Calculated properties

[r²SCAN+rVV10] pyrite-type magnesium ditelluride, self-trapped hole (STH) (remark: no self-trapped carrier was found): energy gain upon self-trapping = 0.00 eV
[r²SCAN] Sc₄GaBiO in No. 63: average Sc Bader charge = 1.44 e, average Ga Bader charge = -2.27 e, average Bi Bader charge = -1.95 e, average O Bader charge = -1.53 e
[r²SCAN] Ba5SrAg2 in Immm: E_form = -0.10 eV atom⁻¹
[r²SCAN with HSE06 band edges] HfZr₃O₈ in No. 121, V_Zr, Wyckoff position 2b at (0, 0, 0.5): number of unpaired electrons per defect of charge +4 = 0.00, number of unpaired electrons per defect of charge +3 = 1, number of unpaired electrons per defect of charge +2 = 0.00, number of unpaired electrons per defect of charge +1 = 1, number of unpaired electrons per defect of charge 0 = 0.00, number of unpaired electrons per defect of charge -4 = 0.00
[PET-OMat-S (machine-learned potential)] Ti₁₀ON in No. 2, uniaxially strained by +2% along [001]: average volume per atom = 15.2 A^3/atom
[r²SCAN+rVV10 with HSE06 band edges] indium phosphide (InP), Al_In, at the chemical potential limit most favorable to the defect: formation energy E_f of the defect with charge 0 for a Fermi level at the top of the valence band = 0.10 eV
[r²SCAN] Ca₂Au₃In₄Si₂ in No. 65: Au–Si nearest-neighbor distance = 2.39 Å, Au–In nearest-neighbor distance = 2.81 Å, Ca–Si nearest-neighbor distance = 3.19 Å
[r²SCAN+D3(BJ)-ATM] ZrTi₂O₆ in No. 8 (remark: doubtful: it includes the strain energy of another functional's geometry): E_form = -3.44 eV atom⁻¹
[r²SCAN] YbMn₂Ge₂ in No. 139, +0.8% (001) biaxial strain (remark: not the ground state): average volume per atom = 18.9 A^3/atom; vs expt.: unstrained YbMn2Ge2 (I4/mmm): volume = 17.89 Å³/atom (diffraction)
[r²SCAN+U] WP₃O₉ (101̄) in No. 9, P termination above O, from the bulk band edges: surface ionization energy = 5.44 eV
[r²SCAN+U] silver ferrite (AgFeO₂) in No. 15: vibrational free energy F_vib at T = 50 K = 54 meV atom⁻¹, vibrational free energy F_vib at T = 100 K = 52 meV atom⁻¹, vibrational free energy F_vib at T = 200 K = 40 meV atom⁻¹, vibrational free energy F_vib at T = 298 K = 19 meV atom⁻¹, vibrational free energy F_vib at T = 600 K = -82 meV atom⁻¹, vibrational free energy F_vib at T = 1000 K = -274 meV atom⁻¹
[r²SCAN+rVV10] BaSrMgSbAs in No. 36: calculated smallest direct gap = 1.66 eV, calculated band gap with SOC = 1.26 eV